Simulation summary

Formula & Space group & Theory & Result & expt. \\
\hline
tetragonal Sc2Si4V3 & P41212 & r²SCAN & calculated band-gap energy 0.00 eV & - \\
Sr2BC2N2(CN) & P21/m & r²SCAN & net spin moment 0.00 Bohr magnetons per atom & - \\
galena (lead sulphide) & - & GGA-PBEsol & average volume per atom 25.7 Å³/atom & volume = 26.06 Å³/atom (250 K, diffraction) \\
niccolite (nickel monoarsenide) & - & MACE-MPA-0 (machine-learned potential) & average volume per atom 14.6 Å³/atom & volume = 14.07 Å³/atom (diffraction) \\
Heusler GeLiNi2 & Fm-3m & GGA-PBEsol & min. optical phonon freq. at Γ (imag. as negative) 179.6 1/cm & - \\
cubic CdNi4Np & F-43m & r²SCAN & site magnetic moment (max.) 3.07 μB; net magnetization 0.00 T; magnitude of the spin polarisation P at the Fermi energy 0.0 %; E(lowest non-FM order) − E(FM) -14 meV per magnetic atom & - \\
monoclinic N6NaRb & C2/m & r²SCAN & net spin moment 0.00 Bohr magnetons per atom & - \\
cubic Pb3Se4Sr & Pm-3m & GGA-PBEsol & K0 51 GPa & - \\